Calculated properties

| Formula | Symmetry | System | Theory | Calculated bandgap [eV] | measured |
|---|---|---|---|---|---|
| Rb$_2$NaScI$_6$ | Fm$\bar{3}$m, cubic | - | hybrid DFT (HSE06) | 3.35 | - |
| MgNb2O6 | Pbcn | - | hybrid DFT (HSE06) | 5.20 | optical gap 4.2 eV (single crystal, 15 K, optical absorption edge) |
| Ca(OH)2 | P-3m1 | - | hybrid DFT (HSE06) | 6.13 | - |
| AgSn$_2$ | Fm$\bar{3}$m, cubic | under biaxial strain of -0.8% in the (111) plane | hybrid DFT (HSE06) | 0.00 | - |
| WFeIrRh | I-4m2 | - | hybrid DFT (HSE06) | 0.00 | - |
| LiNpSnCl$_6$ | P$\bar{3}$1c, trigonal | - | hybrid DFT (HSE06) | 3.42 | - |
| LuInV$_2$O$_8$ | I$\bar{4}$, tetragonal | - | AM05+U | 2.20 | - |
| Ba$_2$Fe$_2$OSe$_2$F$_2$ | I4/mmm, tetragonal | - | DFT (r2SCAN) | 0.78 | - |